At the rVV10 level, SnF2Cl2 [P2/c] (at 4.5 GPa) shows a lowest zone-center optical phonon frequency (negative if imaginary) of 72.68 cm⁻¹.
At the PET-OMAD-S (machine-learned potential) level, BaCu4As2 [Cmmm] (+2.4% biaxial strain in the (100) plane, other dimensions held) shows a lowest zone-center optical phonon frequency (negative if imaginary) of 12.98 cm⁻¹.
At the MACE-MPA-0 (machine-learned potential) level, NiZr4Si [I422] shows a lowest zone-center optical phonon frequency (negative if imaginary) of 84.54 cm⁻¹.
At the r2SCAN level, baddeleyite-type HfO2 (under +4.5% shear between [100] and [010]) shows a lowest zone-center optical phonon frequency (negative if imaginary) of 104.0 cm⁻¹, a mean electronic dielectric constant ε_∞ of 4.542 and a n_avg (long-wavelength limit, mean over directions) of 2.131. Experiment gives HfO2 (monoclinic, P21/c) a refractive index of 2.01 (film, at 550 nm, spectroscopic ellipsometry). Experiment gives unstrained HfO2 (phase not stated) an electronic permittivity of 4 (refractive index squared).
According to SevenNet-l3i5 (machine-learned potential), NaBiF4 [I41/amd] (on the lattice of AgBiF4) has a lowest zone-center optical phonon frequency (negative if imaginary) of -56.63 cm⁻¹.
At the r2SCAN level, Sc4SiSe3 [I4/mmm] (-1% [100] uniaxial strain) shows a lowest zone-center optical phonon frequency (negative if imaginary) of 100.8 cm⁻¹.
At the PBEsol level, AgPt5 [P4/mmm] shows a lowest zone-center optical phonon frequency (negative if imaginary) of 47.56 cm⁻¹.
According to r2SCAN, AuInTe4 [C2/m] (-3% biaxial strain in the (001) plane) has a lowest zone-center optical phonon frequency (negative if imaginary) of 42.95 cm⁻¹.
At the PBEsol level, MAX-phase GaNb2C ((11-20) plane strained biaxially by -1.2%) shows a lowest zone-center optical phonon frequency (negative if imaginary) of 86.51 cm⁻¹.
According to PBEsol, ZrCdNa2O4 [I-4] has a lowest zone-center optical phonon frequency (negative if imaginary) of 119.5 cm⁻¹, a mean electronic dielectric constant ε_∞ of 3.339, a n_avg (long-wavelength limit, mean over directions) of 1.827 and a signed birefringence (n_ε − n_ω) of 0.066.
At the HISS level, ZnAgPd2 [Fm-3m] (at p = 16 GPa) shows a lowest zone-center optical phonon frequency (negative if imaginary) of 179.1 cm⁻¹.
According to SevenNet-0+D3(BJ) (machine-learned potential), CaBaSe2O6 [R-3] has a lowest zone-center optical phonon frequency (negative if imaginary) of 76.67 cm⁻¹.
At the PBEsol level, Ti4IrAg [P4/mmm] (at 2 GPa) shows a lowest zone-center optical phonon frequency (negative if imaginary) of 89.08 cm⁻¹.
According to r2SCAN, Ca2SnO4 [Imma] has a lowest zone-center optical phonon frequency (negative if imaginary) of 114.8 cm⁻¹, a directionally averaged lattice thermal conductivity κ_L at 300 K of 12.69 W/m·K and an average lattice thermal conductivity of the isotopically pure crystal at 300 K of 12.87 W/m·K.
According to r2SCAN, Sc2SbSe [P4/mmm] (fixed In2SbSe cell) has a lowest zone-center optical phonon frequency (negative if imaginary) of 47.61 cm⁻¹.
At the r2SCAN level, B7P2As3Sb2 [R3m] ((11-20) plane strained biaxially by +3.6%) shows a lowest zone-center optical phonon frequency (negative if imaginary) of 64.15 cm⁻¹.
According to PET-OMat-S (machine-learned potential), Ga2V2Y [I4/mmm] has a lowest zone-center optical phonon frequency (negative if imaginary) of 126.8 cm⁻¹.
According to r2SCAN, BaSi6N8O [Imm2] (at p = 3 GPa) has a lowest zone-center optical phonon frequency (negative if imaginary) of 77.80 cm⁻¹, a mean electronic dielectric constant ε_∞ of 3.973 and a n_avg (long-wavelength limit, mean over directions) of 1.993.
At the MACE-MPA-0 (machine-learned potential) level, TiTe [I4_1md] (fixed HfTe cell) shows a lowest zone-center optical phonon frequency (negative if imaginary) of 86.01 cm⁻¹.
According to HSE06, Al7Hf [Fm-3m] has a lowest zone-center optical phonon frequency (negative if imaginary) of 78.92 cm⁻¹.
At the PBEsol level, CuNiIr [P3m1] (fixed CoNiCu cell) shows a lowest zone-center optical phonon frequency (negative if imaginary) of 119.8 cm⁻¹.
According to r2SCAN, ZnGa6SnN8 [P-42m] has a lowest zone-center optical phonon frequency (negative if imaginary) of 127.8 cm⁻¹, a directionally averaged lattice thermal conductivity κ_L at 300 K of 67.21 W/m·K, a phonon thermal conductivity perpendicular to the c-axis at 300 K of 69.46 W/m·K, a κ_ph ∥ c at 300 K of 62.71 W/m·K and an average lattice thermal conductivity of the isotopically pure crystal at 300 K of 73.23 W/m·K.
At the r2SCAN level, MgSrPCl [P3m1] shows a lowest zone-center optical phonon frequency (negative if imaginary) of 127.4 cm⁻¹, a directionally averaged lattice thermal conductivity κ_L at 300 K of 5.575 W/m·K, a phonon thermal conductivity perpendicular to the c-axis at 300 K of 6.519 W/m·K, a κ_ph ∥ c at 300 K of 3.689 W/m·K and an average lattice thermal conductivity of the isotopically pure crystal at 300 K of 5.668 W/m·K.
According to rVV10, ordered Ge0.75Si0.25 [Pmma] ((010) plane strained biaxially by -3%) has a lowest zone-center optical phonon frequency (negative if imaginary) of 66.50 cm⁻¹.